Computed values

When Cd<sub>2</sub>(SeO<sub>3</sub>)F<sub>2</sub> [Pnma] is calculated with r2SCAN meta-GGA, the rms displacement at 298 K (Cd, a) is 0.099 Å, the rms displacement at 298 K (Cd, b) is 0.099 Å, the rms displacement at 298 K (Cd, c) is 0.102 Å, the rms displacement at 298 K (Se, a) is 0.105 Å, the rms displacement at 298 K (Se, b) is 0.083 Å and the rms displacement at 298 K (Se, c) is 0.097 Å. When Si0.96875Ge0.03125/Si0.875Ge0.125 on Si0.5Ge0.5(110) is calculated with HSE06 + SOC, the electron barrier from the first layer into the second is 0.0485 eV, the hole barrier from the first layer into the second is -0.0469 eV, the calculated first layer's gap is 0.977 eV and the calculated second layer's gap is 0.979 eV. We ran r2SCAN + SOC on ordered W<sub>0.25</sub>Mo<sub>0.75</sub>Se<sub>2</sub> [P-6m2] (remark: The undoped crystal's own electrons and holes change the coefficient by 10 μV/K or more up to 10¹⁸ per cm³ at 900 K, and the second set's often at heavier doping and lower temperature too. Those values hang on the gap, and on giving electrons and holes the same relaxation time. r2SCAN usually makes a gap too narrow) and found that its undoped Seebeck coefficient (a, 600 K) is -59 μV/K and its undoped Seebeck coefficient (a, 900 K) is -17 μV/K. When Rb2SnO2 [P-1] is calculated with HSE06 hybrid DFT, the calculated band gap is 2.26 eV. When BiThNSe<sub>2</sub> [P4/nmm] (temperature: 600, bands: hse06, carriers: holes, doping: 19) is calculated with AMSET without the carriers' screening of phonons (r2SCAN's bands fitted to HSE06's, with spin-orbit coupling), the mobility of holes at 600 K by AMSET is 11 cm²/(V s), the mobility of holes at 600 K by AMSET along the second-best axis is 17 cm²/(V s), the share of polar phonons in the pure crystal's scattering of holes at 600 K is 96 %, the rate at which polar phonons scatter holes in the pure crystal at 600 K is 183.6 per ps, the mobility with 10¹⁹ holes per cm³ at 600 K by AMSET is 11 cm²/(V s) and the conductivity with 10¹⁹ holes per cm³ at 600 K by AMSET is 32 S/cm. When Cr(NH<sub>3</sub>)<sub>4</sub>ICl<sub>2</sub> [C2/m] is calculated with r2SCAN+U+rVV10, the distance to the next valence band of its spin is 0.00 eV. We ran linear response in r2SCAN on ScTiN2 [R-3m] and found that its electron-phonon coupling λ is 0.45. We ran r2SCAN meta-GGA on B2 NiIn and found that its energy of formation is -0.12 eV per atom. Experiment gives NiIn (P6/mmm) a formation enthalpy of -47.35 kJ/mol (298.15 K, experimental value quoted from Schmid). When La<sub>2</sub>Ni<sub>4</sub>GaSi<sub>3</sub> [P-4m2] is calculated with r2SCAN meta-GGA, the shear modulus is 51.7 GPa, the Young's modulus is 136 GPa, the Poisson ratio is 0.32, the density is 6.76 g/cm³, the hydrostatic bulk modulus is 126 GPa and the universal anisotropy index is 0.89. We ran r2SCAN meta-GGA on PdSb<sub>2</sub> (palladium diantimonide) [Pnnm] (+1.2% uniaxial strain along [010]) and found that its volume is 24.1 Å³ per atom. Experimentally, unstrained PdSb2 (Pa-3) has a volume of 22.51 Å³/atom (diffraction). We ran optB86b-vdW on a Cu<sub>Zn</sub> center (3-fold site) in MgZn<sub>2</sub>WO<sub>6</sub> [R3] (1 in 8) (remark: doubtful: it includes the strain energy of another functional's geometry) and found that its substitution energy is 2.47 eV. When MgIr3 [Imm2] is calculated with DFT-LDA, the volume is 14.0 Å³ per atom.